First-principles data

r2SCAN meta-GGA predicts that SrAg2O4 (I41/a) has an enthalpy of formation of -1.12 eV/atom.

r2SCAN+rVV10 predicts that YSeH (P-6m2) (+2.4% strain applied along the [11-20] axis) has an E(ε) − E(0) of 4.584 meV atom⁻¹ and a uniaxial stress (+ tensile, − compressive) of 3.710 GPa.

DFT (PBE) gives Fe4HfSi3 (R-3m) an average volume per atom of 11.7 Å³/atom.

phonons alone in PBEsol, at 300 K gives Pd2CuZn (Fm-3m) an electron mean free path at room temperature of 60.5 nm.

r2SCAN meta-GGA predicts that rock-salt TiC (Fm-3m) has an average DOS within approximately ±0.2 eV of the Fermi level of 0.129 states/eV per atom, an orientationally averaged unscreened plasma frequency of 3.815 eV and a (ρλ)_avg over directions of 23.23 10⁻¹⁶ Ω m².

r2SCAN meta-GGA predicts that PtKRb (F-43m) has an average volume per atom of 38.1 Å³/atom.

PBEsol+SOC predicts that osmium (P63/mmc) (ε_biax = -0.8% in the (0001) plane) has an average DOS within approximately ±0.2 eV of the Fermi level of 0.601 states/eV per atom and a mean Fermi speed of 7.699 10⁵ m/s.

r2SCAN meta-GGA predicts that Fe2BiGdO6 (Pmn21) has a calculated smallest direct gap of 1.77 eV. When Fe2BiGdO6 (alloy, Pnma) is measured, the band gap is 1.8 eV (UV-vis absorption).

r2SCAN0 gives AlMgRbF6 (F-43m) a calculated bandgap energy of 11.19 eV.

PET-MAD-S 1.6 (machine-learned potential) predicts that CdSe (P63/mmc) has an energy difference ΔE with respect to the zincblende phase of 124.1 meV atom⁻¹.

r2SCAN meta-GGA predicts that Si2P2Se (Cc) has a D_calc of 3.12 g/cc, an energy above the convex hull of competing phases of 27 meV atom⁻¹ and a cohesive energy of the solid of 3.98 eV/atom.

SCAN gives rocksalt lanthanum antimonide (remark: doubtful) an average DOS within approximately ±0.2 eV of the Fermi level of 0.091 states/eV per atom.

HSE06 hybrid DFT predicts that potassium fluoride (Pm-3m) has a calculated bandgap energy of 8.92 eV. In the lab, KF (Fm-3m) shows an optical gap of 9.8 eV (lowest absorption peak).

r2SCAN meta-GGA gives Ni4Nb3Ge2Sb2 (Pmm2) a D_calc of 7.76 g/cc, a cohesive energy of the solid of 4.97 eV/atom and a total density of states (TDOS) at EF of 0.46 per eV per atom.

r2SCAN gives SnS (dopant: Na, doping density: 10^18/cm³, growth: 400 °C at anion share 1) a log10 of the hole concentration in cm⁻³ of 19.79, a log₁₀ of the solubility C_sol in cm⁻³ of 20.31 and a solute supersaturation Δμ of -0.430 eV.

DFT (PBE) predicts that BAl2As3 (P3m1) has a calculated lowest direct band-gap energy E_dir of 0.318 eV.